| crystal | space group | method | height of the empty 4f level above the Fermi level [eV] | valence of the lanthanide in the Hubbard-I limit |
|---|---|---|---|---|
| Rh2Sm2Li | Immm | the Hubbard-I limit (on PBEsol, with multiplets scaled to measurement) | 1.33 | 3 |